Simulation summary

Q: What does r2SCAN with spin–orbit coupling give for tetragonal Zr₂CrIn in P4/mmm?
A: The magnetic anisotropy energy (MAE) is 0.099 meV per magnetic atom and the total spin magnetisation (μ₀M_spin) is 0.10 T.

Task: estimate the r2SCAN with spin–orbit coupling result for monoclinic Ca₂CrSbO₆ in P2₁/c.
Answer: magnetic anisotropy energy (MAE) 0.0045 meV per magnetic atom and total spin magnetisation (μ₀M_spin) 0.30 T
Experiment gives Ca2CrSbO6 (P21/c) a saturation moment per atom of 0.236 μB (powder, 5 K, magnetometry).

Q: What does r2SCAN with spin–orbit coupling give for tetragonal BaMoCoP₂ in I4̄m2?
A: The magnetic anisotropy energy (MAE) is 0.046 meV per magnetic atom.

Task: estimate the r2SCAN with spin–orbit coupling result for hexagonal Ta₂FeAl₃ in P6₃/mmc.
Answer: magnetic anisotropy energy (MAE) -1.3 meV per magnetic atom